DFT (r2SCAN) run on BaLa5S8 (space group I-4) finished: average Bader volume of Ba = 23.9 Å3, average Bader volume of La = 21.1 Å3, average Bader volume of S = 27.3 Å3
DFT (r2SCAN) run on stibiocolumbite (NbSbO4) finished: atomic volume = 14 A^3/atom; vs observed: volume = 13.47 Å³/atom (diffraction)
DFT-PBEsol run on cubic ZrAl6 intermetallic (space group Fm-3m, cubic) (remark: doubtful) finished: N(E) within ~0.2 eV of E_F = 0.472 states/eV per atom
RPA@r2SCAN run on tetragonal calcium indium zinc silicide CaInZnSi2 (space group I-4m2, tetragonal) finished: ΔH_f = 0.0 eV atom⁻¹
DFT-PBEsol run on orthorhombic CuBe2BS4 (space group Pmn21, orthorhombic) finished: magnetic moment = 0.0 μB per atom
DFT (r2SCAN) run on cubic francium lithium yttrium bromide Fr2LiYBr6 (space group Fm-3m, cubic) finished: band gap E_g neglecting spin-orbit coupling (r2SCAN) = 4.57 eV
DFT (r2SCAN) run on Ta2NbGe6 (space group C222) finished: L* value = 81, a* coordinate in CIELAB color space = -1, CIE b* = 1, C* = 1
DFT (r2SCAN) run on tetragonal aluminum bismuth telluride Al3BiTe2 (space group I4/mmm, tetragonal) finished: atomic volume = 25 A^3/atom
MACE-MPA-0 (machine-learned potential) run on Mn2NiPdAl4 (space group Pmmm), +4.5% biaxial strain in the (001) plane, other dimensions held finished: strain-induced change in total energy = 39.29 meV atom⁻¹, avg. in-plane stress (+ = tension) = 9.597 GPa
PBEsol+DMFT run on Pd5Ni (space group R32) finished: largest long-lived d-shell local moment in the paramagnetic state = 0.835 Bohr magnetons, max. instantaneous d moment = 1.051 Bohr magnetons
DFT (r2SCAN) run on Ta6NbRu (space group I4/mmm) finished: Ta 5d projected DOS at the Fermi level (states/eV per Ta atom) = 0.71, Nb 4d projected DOS at the Fermi level (states/eV per Nb atom) = 1.13, Ru 4d projected DOS at the Fermi level (states/eV per Ru atom) = 0.35
DFT (r2SCAN) run on cubic rhodium gallium boride Rh12GaB6 (space group Im-3, cubic) finished: saturation magnetic polarisation J_s = 0.12 T, spin polarization at E_F = 2 %
r2SCAN shifted to the HSE06 gap run on chondrodite (Mg5Si2O8F2) finished: RI at 589 nm (26° from the c axis) = 1.58, refractive index at 589 nm in a direction 45° from the a axis = 1.58, index of refraction along b at a wavelength of 589 nm = 1.60; vs observed: refractive index = 1.612 (chondrodite, at 589 nm, greatest principal value, synthetic)
r2SCAN with HSE06 band edges run on tetragonal rubidium sodium holmium fluoride Rb2NaHoF6 (space group I4/m, tetragonal), Rb-site vacancy (V_Rb), in the growth that favours it most (remark: further charges may be stable) finished: formation energy for E_F in the middle of the band gap = -0.80 eV
r2SCAN + SOC run on monoclinic Ag2In2Te3S (space group C2, monoclinic) (remark: The undoped crystal's own electrons and holes change the coefficient by 10 μV/K or more up to 10¹⁸ per cm³ at 600 K and up to 10¹⁹ at 900 K, and the second set's often at heavier doping and lower temperature too. Those values, of which some even have their sign reversed, hang on the gap, and on giving electrons and holes the same relaxation time. r2SCAN usually makes a gap too narrow. HSE06 gives these bands a gap of 0.94 eV) finished: intrinsic S at T = 300 K (DOS scattering model) = -876 uV/K, intrinsic S at T = 600 K (DOS scattering model) = -438 uV/K, intrinsic S at T = 900 K (DOS scattering model) = -284 uV/K
DFT (r2SCAN) run on orthorhombic CaGaB3O7 (space group Cmme, orthorhombic) finished: constant-volume specific heat capacity at 298 K = 0.669 kJ/(kg K)
r2SCAN+rVV10 with HSE06 band edges run on monoclinic thallium copper tantalum sulfide Tl3Cu3Ta2S8 (space group C2, monoclinic), interstitial S (S_i), in the growth that favours it most (remark: further charges may be stable) finished: formation energy for E_F in the middle of the band gap = 0.64 eV
DFT (r2SCAN) run on trigonal cesium silver chromium oxide Cs3AgCr2O8 (space group P-3m1, trigonal) finished: energy above the convex hull = 9 meV atom⁻¹, E_coh = 4.38 eV atom⁻¹, D_calc = 4.62 g/cm3
DFT (r2SCAN) run on monoclinic barium zinc silicide Ba3Zn4Si2 (space group C2/m, monoclinic) finished: single-crystal elastic constant C46 = -2.7 GPa
hybrid DFT (HSE06) run on Al2SeO6 (space group Pnnm), (001) surface, ending in half a plane of SeO2 over 2 O, from the bulk band edges finished: surface EA = 4.6 eV
DFT (r2SCAN) run on orthorhombic scandium manganese platinum germanide Sc3Mn2PtGe3 (space group Amm2, orthorhombic) finished: normalized volume derivative of the magnetic moment, (V/M)(dM/dV) = 0.69, bulk modulus under hydrostatic loading = 107 GPa
DFT (r2SCAN) run on monoclinic yttrium zirconium phosphide Y5ZrP6 (space group C2/m, monoclinic) finished: mean Bader effective charge Q_B of Y = 1.83 e, mean Bader effective charge Q_B of Zr = 1.90 e, mean Bader effective charge Q_B of P = -1.84 e
DFT (r2SCAN) run on orthorhombic LaPd intermetallic (space group Cmcm, orthorhombic) finished: ΔH_f = -0.8 eV atom⁻¹; vs observed: formation enthalpy = -150 kJ/mol (298 K, high temperature calorimetry)
DFT (r2SCAN) run on orthorhombic rhodium gallium silicide Rh5Ga2Si (space group Pbam, orthorhombic) finished: R(450 nm) = 58 %, R(550 nm) = 63 %, R(633 nm) = 60 %, R(650 nm) = 59 %
DFT (r2SCAN) run on tetragonal HfPt6Al intermetallic (space group P4/mmm, tetragonal) finished: number of 5d electrons per hafnium atom in filled states = 2.9, E_F-referenced center of mass of the occupied Hf 5d partial DOS = -3.91 eV, number of 5d electrons per platinum atom in filled states = 8.9, E_F-referenced center of mass of the occupied Pt 5d partial DOS = -3.66 eV, number of 3p electrons per aluminum atom in filled states = 2.1, E_F-referenced center of mass of the occupied Al 3p partial DOS = -5.03 eV
DFT (r2SCAN) run on orthorhombic Y2NiRhAl4 intermetallic (space group Amm2, orthorhombic) finished: spectral width of the indefinite-permittivity range = 0.00 eV, interband ε_2 averaged over 800–2500 nm = 30
DFT (r2SCAN) run on cubic Co3Ni intermetallic (space group Pm-3m, cubic) finished: max. atomic moment = 2.00 Bohr magnetons, saturation magnetic polarisation J_s = 1.71 T, absolute value of the spin polarization at E_F = 66 %, lowest energy among non-FM spin configurations, referenced to FM = 172 meV per magnetic atom
r2SCAN+rVV10 run on ZrMoS3Te (space group P3m1) finished: atomic volume = 22 A^3/atom
DFT (r2SCAN) run on orthorhombic V6WCr intermetallic (space group Cmmm, orthorhombic) finished: normalized volume derivative of the magnetic moment, (V/M)(dM/dV) = 11.2, bulk modulus under hydrostatic loading = 172 GPa
r2SCAN+U run on Fe2TiO5 (space group Cmcm), (110) surface, ending in 2 O over O finished: m_loc of the uppermost Fe sites = 3.82 Bohr magnetons
DFT (r2SCAN) run on HgTe (space group F-43m) (remark: without LO-TO splitting) finished: highest-frequency Γ mode without LO–TO splitting = 101 1/cm; vs observed: HgTe (zinc blende, F-43m): highest zone-centre phonon = 116 cm⁻¹ (film, 1.5 K, resonant Raman scattering)
DFT (r2SCAN) run on TaPd12Ga3 (space group P4/mmm) finished: mean Bader effective charge Q_B of Ta = 1.67 e, mean Bader effective charge Q_B of Pd = -0.31 e, mean Bader effective charge Q_B of Ga = 0.67 e